DFT results

formula	space group	system	functional	remark	static relative permittivity	observed
Cs2NbOF5	I4mm	-	r²SCAN	-	6	-
cubic strontium dichloride	-	-	HSE06+D3	-	7	static permittivity = 9.19 (298 K)
germanium(IV) oxide	Pna2_1	-	r²SCAN	-	5	GeO2 (P42/mnm): static permittivity = 14.5 (single crystal, in the basal plane, infrared reflectance)
Lu2Al2GaN5	R-3m	under uniaxial strain of -3.6% in the [1-100] direction, other dimensions fixed	GGA-PBEsol	-	34	-
diindium trioxide	R-3	-	r²SCAN	-	11	-
rock-salt strontium monoselenide	Fm-3m	-	r2SCAN and r2SCAN+rVV10	-	10	static permittivity = 8.5
lead bromoiodide	Pnma	-	r2SCAN and r2SCAN+rVV10	-	38	-
Ba4Ga4SnSe12	P-42_1c	-	r2SCAN and r2SCAN+rVV10	-	11	-
MgCd7Te8	F-43m	-	r2SCAN and r2SCAN+rVV10	-	10	-
Cu2Ga2Te3S	C2	-	r2SCAN and r2SCAN+rVV10	-	13	-
hambergite (Be2(BO3)(OH))	-	-	r²SCAN	-	5	-
Hf3ZrO8	P-4m2	(110) in-plane biaxial strain of -2%	GGA-PBEsol	-	38	-
Ga2GeSe	I-42d	-	r2SCANh	-	15	-
MgCd4S5	Imm2	-	GGA-PBEsol	-	9	-
GeO2N	Pm	-	r2SCAN and r2SCAN+rVV10	-	5	-
BeZnTe2	P-4m2	-	r2SCAN+D3(BJ)-ATM	-	9	-
double perovskite Ca2MnWO6	-	-	r2SCAN+U and HSE06	-	25	-
BeZnSn2As4	I-4	-	r²SCAN	-	14	-
KScPo2	P6_3/mmc	-	r²SCAN	-	16	-
bismuth disulfide	C2/m	-	r2SCAN and r2SCAN+rVV10	-	53	-
AlPS2Se2	P1	-	GGA-PBEsol	-	9	-
Mg2Ge2P3N	C2	-	GGA-PBEsol	doubtful	13	-
YAlF6	Fm-3m	(001) in-plane biaxial strain of -1.5%	r²SCAN	-	5	-
C6H12K2MnN8O16	P-1	-	r2SCAN+U+rVV10 and HSE06	-	5	-